Calculations on hexagonal Sc3AuAl3Ge2 in P-62m with r²SCAN yield an energy of formation of -0.7 eV per atom. With r²SCAN, we obtain for cubic CoNi3In4 in Im-3m an energy of formation of -0.1 eV per atom. With HSE, we obtain for orthorhombic PbGaO(BO3) in Pnma an energy of formation of -2.0 eV per atom. Calculations on TaSiC2 in R3m with r2SCAN+rVV10 yield an energy of formation of 0.3 eV per atom. With r²SCAN, we obtain for tetragonal CaLaRu2Si2 in P4mm an energy of formation of -0.8 eV per atom. With r²SCAN, we obtain for monoclinic TaTiHf2Nb2Si4 in P2/m an energy of formation of -0.8 eV per atom. Calculations on orthorhombic Ni3Pt7B in Amm2 with r²SCAN yield an energy of formation of -0.1 eV per atom. Calculations on NaTe6 in C2/c with r2SCAN+rVV10 yield an energy of formation of -0.2 eV per atom. With HSE, we obtain for rhombohedral CaZrO3 in R-3 an energy of formation of -3.4 eV per atom. Experimentally, CaZrO3 (Pnma) has a formation enthalpy of -1767 kJ/mol, or -3.662 eV/atom (298 K, Kubaschewski's thermochemical tables). Calculations on cubic BAs in F-43m with vdW-DF2 yield an energy of formation of 0.1 eV per atom. Calculations on orthorhombic Cs2SrBrCl3 in Immm with r2SCAN+rVV10 yield an energy of formation of -2.5 eV per atom. Calculations on rhombohedral Mn2Pd4AlSn in R-3m with r²SCAN yield an energy of formation of -0.6 eV per atom.